Values from experiment

| compound | cell volume [Å³], measured |
|---|---|
| Zn3P2S8 (P-4n2, Z = 2, diffraction) | 554 |
| NpNi2 (Laves phase, Fd-3m, Z = 8, polycrystal) | 357.6 |
| Cu2Mg (cubic fcc, Fd-3m, 24 atoms per cell) | 352.8 |
| Na5Ga16Au10 (P63/m, 62 atoms per cell, 293 K, diffraction) | 1147 |
| Cr3Ir (A15, Pm-3n, 8 atoms per cell) | 102.8 |
| CaSn3 (Pm-3m, 4 atoms per cell, diffraction) | 106 |
| KO2 (tetragonal, I4/mmm, Z = 2) | 109 |
| Ba3Al2F12 (Pnnm, 68 atoms per cell, diffraction) | 955.3 |
| Ag8GeS6 (Pna21, Z = 4, powder X-ray diffraction) | 1197 |
| SiNi (Pnma, 8 atoms per cell, diffraction) | 96.73 |
| OsO2 (P42/mnm, 6 atoms per cell) | 64.48 |
| Ba4SiAs4 (P-43n, Z = 8, single crystal, X-ray diffraction) | 2356 |